crystal; symmetry; system; experiment; method; volume [Å³/atom]
KAgMnBr4; P21/m; -; -; r²SCAN+U+rVV10; 29.7
cubic Al₄MnRh₃; Im3̄m, cubic; -; -; revTPSS; 13.0
α-IrV; Cmmm, orthorhombic; -2.4% [010] uniaxial strain; unstrained IrV (Cmmm): volume = 13.67 Å³/atom (diffraction); DFT (r2SCAN); 13.5
Na2SrGeI6; R3; -; -; r²SCAN+rVV10; 38.4
orthorhombic NZn₂; Pnnm, orthorhombic; -; -; PET-OMat-S (machine-learned potential); 12.7
K2HfCl2I4; C2/m; -; -; DFT (PBEsol); 35.8
trigonal ordered LiTaSe₀.₅Te₁.₅; P3m1, trigonal; at 1 GPa; -; r²SCAN0; 20.7
LaRh5P2; Immm; -; -; DFT (r2SCAN); 15.7
tetragonal Fe₂Mn₂N; P4/mmm, tetragonal; -; -; DFT (r2SCAN); 11.7
tetragonal Pb₃Se₂SnTe₂; P4mm, tetragonal; -; -; DFT (r2SCAN); 32.1
Cu3AgP4Se4; Pm; -; -; PET-OMat-S (machine-learned potential); 20.7
orthorhombic Al₄CoLa; Cmcm, orthorhombic; -; Al4CoLa (Pmma): volume = 18.40 Å³/atom (diffraction); DFT (r2SCAN); 18.4
LiCaUN3; P21/m; -; -; DFT (r2SCAN); 14.5
tetragonal ordered FeAl₀.₇₅Ga₀.₂₅Ge; I4mm, tetragonal; -; -; hybrid DFT (HSE06); 14.0
orthorhombic InSr₆Zn₂; Immm, orthorhombic; -; -; DFT (r2SCAN); 38.7
monoclinic Hf₂ReS₃Se₃; Cm, monoclinic; -; -; r²SCAN+D3(BJ); 21.7
tetragonal Ag₅Cu₄; I4/mmm, tetragonal; -; -; hybrid DFT (HSE06); 15.3
Ag2CdSnSeS3; Pm; -; -; DFT (PBEsol); 24.7
monoclinic Co₂Cu₂Ni; C2/m, monoclinic; +1% [010] uniaxial strain; -; PET-OMat-S (machine-learned potential); 11.3
orthorhombic ordered LaCuZn₂Si₀.₅Ge₀.₅; Pmm2, orthorhombic; superlattice period 1 + 1; -; DFT (PBEsol); 18.0
rhombohedral Ag₂BaSn; R3̄m, rhombohedral; -; -; rev-vdW-DF2; 29.1
monoclinic O₉SnV₃; Cc, monoclinic; -; -; r²SCAN+U; 16.2
monoclinic O₆Ti₂Zr; Cm, monoclinic; at 2.5 GPa; -; DFT (PBEsol); 11.3
monoclinic InNp₃O₁₂Rb₂; C2/m, monoclinic; -; -; DFT (r2SCAN); 18.1